Within DFT (r2SCAN), ZnGa5Al4 [I4] is found to have a real permittivity ε′ at 633 nm of -48 and an Im(ε) at 633 nm of 28.
Within r2SCAN+rVV10, SbSiSe3 [R-3] is found to have a band gap pressure coefficient of -136 meV/GPa, a calculated derivative of the band gap with respect to ln V of 3.32 eV, a calculated direct band gap deformation potential ∂E_g,dir/∂ln V of 3.32 eV and a bulk modulus under hydrostatic loading of 24.5 GPa.
C24H32N2O4 [P-1] was studied in r2SCAN+rVV10 shifted to the HSE06 gap, where its principal index of refraction at λ = 589 nm with vibration direction 32° from c equals 1.54, its refractive index (589 nm, nearly ⊥ bc plane) equals 1.87 and its refractive index at 589 nm for light polarized at 33° to b equals 1.98.
Cs2SnTe4 [C2] was studied in DFT (r2SCAN), where its electronic part of the relative permittivity at the r²SCAN level equals 5.47.
Ir5Sc4Zn [P4/mmm] was studied in DFT (r2SCAN), where its R at λ = 450 nm equals 38 %, its R at λ = 550 nm equals 51 %, its R at λ = 633 nm equals 60 % and its R at λ = 650 nm equals 62 %.
Within DFT (r2SCAN), Ag6Au5Sb [C2/m] is found to have a Fermi-level density of states of 0.30 per eV per atom.
Within HISS, a neutral Sb antisite on the Sc site (next to 4 Sb and 2 Se) in Sb3Sc4Se [Cmmm] (32-atom cell) is found to have a density of states within about 0.4 eV of the Fermi energy of 0.248 states/eV per atom.
Within r2SCAN+rVV10 with HSE06 band edges, SiC(110) [F-43m] with a fcc Ag(111) overlayer (remark: this method failed a lab check: a barrier's change between two metals on one substrate) is found to have an n-type Schottky barrier of 0.663 eV and a p-type Schottky barrier of 1.56 eV. As measured, Ag on SiC (6H) has a Schottky barrier for electrons of 1.45 eV (single crystal, n-type, terraced surface) and a Schottky barrier for holes of 1.15 eV (p-type, photoresponse).
Within PET-OMat-S (machine-learned potential), SrAg2S2 [I41/amd] is found to have a lowest zone-center optical phonon frequency (negative if imaginary) of 23.92 cm-1.
Within hybrid DFT (HSE06), CrP2O6 [C2/c] is found to have an ion-clamped dielectric constant of 2.74, a refractive index of 1.66, an optical birefringence of 0.018, a sub-bandgap reflectance of 0.061 and an electronic contribution to the polarizability of 9.43 Å³ per formula unit.
Within r2SCAN+rVV10, Fm-3m YSb(100) on R-3m RbNdS2(10-14) (remark: this method failed a lab check: work of separation) is found to have an ideal work of separation of 1.04 J/m2.
Si3Sn [P-4m2] (at 2 GPa) was studied in DFT (r2SCAN), where its relative change in volume ΔV/V_0 equals -2.394 %.
Within r2SCAN+rVV10, C9H11ClCuN6 [Pmn2_1] is found to have a 1s-projected electron count per H site in the occupied bands of 0.7, a mean energy of the filled hydrogen 1s states measured from the valence band edge of -7.26 eV, a 3p-projected electron count per Cl site in the occupied bands of 5.7 and a mean energy of the filled chlorine 3p states measured from the valence band edge of -1.89 eV.
Ba2CaMg3 [P4/mmm] was studied in DFT (r2SCAN), where its bulk modulus B_0 equals 19 GPa.
Cu(C4H4N2)(NO3)2·2H2O [C2/c] was studied in Slack's formula on r2SCAN+rVV10's elastic constants, where its κ_L (Slack, 300 K) equals 0.4 W/m·K.
Holes in RbY(SeO3)Cl2 [P-1] was studied in HSE06 + SOC (remark: The holes are so heavy that they may hop rather than move in bands, which the calculation assumes), where its Seebeck coefficient (1e+18 cm⁻³ doping, 600 K) equals 787 μV K⁻¹, its Seebeck coefficient (1e+19 cm⁻³ doping, 600 K) equals 588 μV K⁻¹, its Seebeck coefficient (1e+20 cm⁻³ doping, 600 K) equals 390 μV K⁻¹ and its Seebeck coefficient (1e+21 cm⁻³ doping, 600 K) equals 196 μV K⁻¹.
Holes in olivine-type Mg2SiS4 [Pnma] was studied in r2SCAN + SOC, where its Seebeck coefficient (1e+18 cm⁻³ doping, 600 K) equals 617 μV K⁻¹, its Seebeck coefficient (1e+19 cm⁻³ doping, 600 K) equals 420 μV K⁻¹, its Seebeck coefficient (1e+20 cm⁻³ doping, 600 K) equals 233 μV K⁻¹ and its Seebeck coefficient (1e+21 cm⁻³ doping, 600 K) equals 108 μV K⁻¹.
Within HSE06+D3, Cl3Sc [Pmmn] (on the lattice of YCl3) is found to have a calculated band-gap energy of 4.33 eV.
Within hybrid DFT (HSE06), NaPdZr2F11 [C2/m] is found to have a calculated smallest valence-to-conduction band separation at the same k-point of 4.46 eV.
Within r2SCAN with HSE06 band edges, interstitial S in Zn2SeS [P-4m2] is found to have a lattice reorganization energy λ (e⁻ capture, initial q = +1) of 0.39 eV, a ⟨ħω⟩ (e⁻ capture, initial q = +1) of 32 meV, a classical energy barrier to non-radiative electron capture by the defect in charge state +1 of 2.19 eV, a vertical emission energy for radiative electron capture by the +1 state of 1.84 eV and a FWHM at 300 K of the luminescence from electron capture by a centre of charge +1 of 0.35 eV.
Within DFT (r2SCAN), Au2Pd6Re [C2/m] (-0.5% biaxial strain in the (010) plane) is found to have a V/N of 15.3 Å³/atom.
Within evGW0, rhombohedral BiI3 (on the r2SCAN+rVV10 structure) is found to have a calculated band-gap energy of 3.73 eV. When it is measured, the band gap is 1.69 eV (optical absorption).
Ag3La4Pd [Pmm2] (+1.5% biaxial strain in the (001) plane) was studied in DFT (r2SCAN), where its V/N equals 28.3 Å³/atom.
Within DFT (r2SCAN), AlO8RbTi3 [Cm] is found to have a 4p-projected electron count per Rb site in the occupied bands of 6.0, a mean energy of the filled rubidium 4p states measured from the valence band edge of -8.93 eV, a 3p-projected electron count per Al site in the occupied bands of 0.6, a mean energy of the filled aluminum 3p states measured from the valence band edge of -3.62 eV, a 3d-projected electron count per Ti site in the occupied bands of 1.9 and a mean energy of the filled titanium 3d states measured from the valence band edge of -3.22 eV.
Within r2SCAN with HSE06 band edges, a N antisite on the Ga site in AlGa3N4 [Pm] (site 1b at 0.0 0.5 0.5, in the growth that favours it most) (remark: further charges may be stable) is found to have a formation energy (charge +2, Fermi level at VBM) of 6.13 eV, a formation energy (charge +1, Fermi level at VBM) of 6.94 eV, a formation energy (charge 0, Fermi level at VBM) of 8.95 eV, a formation energy (charge -1, Fermi level at VBM) of 11.41 eV and a formation energy (charge -2, Fermi level at VBM) of 15.21 eV.
A N atom occupying a Se lattice site in BeCuGaSe3 [Cm] (site 2a at 0.18 0 0.41) was studied in r2SCAN with HSE06 band edges, where its (0/−) level relative to the valence band maximum equals 0.12 eV and its (0/−) level's depth below the conduction band minimum equals 1.67 eV.
Mg3Ni2Pd [P4/mmm] was studied in DFT (r2SCAN), where its unscreened Drude plasma energy equals 5.97 eV, its position of the lowest plasmon resonance equals 14.36 eV, its negative of the ratio of the real to the imaginary part of the permittivity at 633 nm equals 0.72, its fraction of incident sunlight absorbed by an opaque specimen equals 32 %, its visible light transmittance of a 10 nm film equals 37 % and its hyperbolic bandwidth equals 0.00 eV.
Within r2SCAN shifted to the HSE06 gap, O11P4Zn [P-1] is found to have a refractive index at 589 nm for light polarized at 33° to b of 1.59, a principal index of refraction at λ = 589 nm with vibration direction 24° from c of 1.60 and a refractive index n at 59° from [100] (λ = 589 nm) of 1.61.
GeN2Zn [I-42d] (carriers: electrons) was studied in PBEsol, with HSE06's band energies, where its electron mobility μ_e along the most favorable axis, from full electron–phonon matrix elements equals 1300 cm2/V·s, its in-plane (basal) mobility of electrons in a uniaxial crystal equals 1200 cm2/V·s, its μ_e ∥ c in a uniaxial crystal equals 1300 cm2/V·s, its weighted electron mobility μ(m*_DOS/m_e)^(3/2) equals 120 cm2/V·s, its τ_m (electrons) equals 160 fs and its abs(S) at n_e = 10¹⁸ cm⁻³ (same model) equals 250 μV K⁻¹.
Within hybrid DFT (HSE06), a W atom occupying a Ti lattice site in tetragonal BaO3Ti (remark: further charges may be stable; By its imaginary polar vibration the perfect crystal would distort at 0 K, and these numbers are for the undistorted form) is found to have a zero-phonon transition energy for hole capture by the q = +1 defect of 2.89 eV, a relaxation energy E_rel (hole capture, initial charge +1) of 0.85 eV, an average phonon energy for hole capture in charge state +1 of 82 meV, a S (Huang–Rhys, lower bound) for h⁺ capture at q = +1 of 10.3, a classical hole capture barrier (q = +1) of 1.24 eV and an emission peak energy for radiative hole capture in charge state +1 of 2.05 eV.
Within r2SCAN+rVV10, δ-GaSe [P6_3mc] is found to have a m_e* in the ab plane of 0.28 m0 and a c-axis electron effective mass of 0.32 m0. Experimentally, GaSe (phase not stated) has an electron mass of 0.17 m_e (in the basal plane, direct-gap conduction band minimum) and an electron mass of 1.6 m_e (along c).
Within HSE06+TS (on r2SCAN+rVV10's structures), Fe2Se3V [P2_1/m] (scheme: MBD-FI, parts: layers) is found to have an E_exf (HSE06+TS) of 34.61 meV/Å^2.